Calculated properties

When cubic Laves phase LuFe$_2$ is calculated with GGA-PBEsol, the phonon-limited resistivity along the most conductive direction at 300 K is 21.35 micro-ohm cm, the mean spin polarisation of the phonon-limited current is -9 %, the magnitude of the average transport spin polarization (electron–phonon scattering only) is 9 % and the maximum current spin polarization in any direction (electron–phonon scattering only) is 9 %.
We ran PBE+D3(BJ) on zinc-blende ZnS [F-43m] (-0.5% uniaxial strain along [111]) and found that its atomic volume is 19.4 Å³/atom. In the lab, unstrained ZnS (F-43m) shows a volume of 20.51 Å³/atom (diffraction).